First-principles data

In experiments on VRh (P4/mmm), the volume is 13.58 Å³/atom (diffraction). Within DFT-PBEsol, L10 VRh is found to have a volume per atom of 13.2 Å³/atom.